Crystal; Symmetry; Method; Result; observed
Mg₂Al₂Te₂Se₃; P-3m1, #164; HSE06+D3; "calculated direct band gap 2.98 eV; volumetric mass density 4.45 g/cm³; energy above the convex hull of competing phases 11 meV per atom"; -
K₃OCl; R-3c, #167; HSE06; calculated direct band gap 2.36 eV; -
Ba₂BiScO₆; Fm-3m, #225; r2SCAN+rVV10; calculated direct band gap 2.51 eV; -
BaIn₂Te₄; C222, #21; HSE06; calculated direct band gap 1.77 eV; -
Sr₂SiSe₄; Pnma, #62; HSEsol; "calculated direct band gap 3.37 eV; volumetric mass density 3.96 g/cm³; energy above the convex hull of competing phases 25 meV per atom"; -
SiBO3F; P21; HSE06; calculated direct band gap 8.76 eV; -
Ca₂Hg₂FeO₅; C2/m, #12; r2SCAN+U; calculated direct band gap 1.94 eV; -
Na₄CdO₃; Imm2, #44; HSE06; calculated direct band gap 2.62 eV; -
potassium tetraperoxoniobate; I-42m, #121; HSE06; calculated direct band gap 4.77 eV; -
Cd₂ICl₃; P-3m1, #164; HSEsol; "calculated direct band gap 4.06 eV; calculated E_g^SOC 3.81 eV; volumetric mass density 4.27 g/cm³; energy above the convex hull of competing phases 7 meV per atom"; -
Tl₂LuCl₅; P2₁/m, #11; HSE06; calculated direct band gap 4.72 eV; -
LuBi₂O₄Cl; P4/mmm, #123; HSE06; "calculated direct band gap 2.84 eV; volumetric mass density 8.74 g/cm³"; -
Bi₃Te₄I; R3m, #160; HSE06+D3; "calculated direct band gap 0.92 eV; volumetric mass density 7.78 g/cm³; energy above the convex hull of competing phases 3 meV per atom"; -
Cs₂Al₂Sb₂O₇; P-3m1, #164; HSE06; calculated direct band gap 4.80 eV; -
Cs4MoRe2O12; I-42d; HSE06; calculated direct band gap 5.00 eV; -
RbGd₂CuO₅; P4/mbm, #127; PBE; calculated direct band gap 0.81 eV; -
Ba₃Sc₄O₉; R-3, #148; HSE06; calculated direct band gap 5.32 eV; -
CsAg2BS3; Pmmn; HSE06; calculated direct band gap 2.16 eV; -
Na₂PtAs₂; P2₁/c, #14; HSE06; calculated direct band gap 1.19 eV; -
Ba₇V₄O₁₇; R-3m, #166; r²SCAN; calculated direct band gap 3.47 eV; -
Ba₂NiIrO₆; Fm-3m, #225; r2SCAN+U; calculated direct band gap 1.11 eV; -
Cd2PbAs2; P-3m1; HSE06; calculated direct band gap 0.36 eV; -
InPS₄; I-4, #82; HSE06; calculated direct band gap 3.49 eV; band gap 3.44 eV
NaBeSb; P-6m2, #187; r²SCAN; calculated direct band gap 1.84 eV; -
Ca₂TiReO₆; P-1, #2; r²SCAN; calculated direct band gap 1.56 eV; -
Al₃AsTe₃; Cm, #8; HSE06+D3; "calculated direct band gap 1.24 eV; volumetric mass density 4.67 g/cm³; energy above the convex hull of competing phases 13 meV per atom"; -
Rb₂SnH₆; Fm-3m, #225; HSE06; calculated direct band gap 2.80 eV; -
Li₃CrF₆; Fm-3m, #225; r2SCAN+U; calculated direct band gap 4.28 eV; -
fluorite-type strontium bromide; -; HSE06; calculated direct band gap 5.64 eV; -
LaBiTa₂O₈; C2, #5; HSE06; calculated direct band gap 4.87 eV; -
RbTlI₄; I4mm, #107; HSE06; calculated direct band gap 2.34 eV; -
PdBrCl; P3m1, #156; HSE06; calculated direct band gap 2.40 eV; -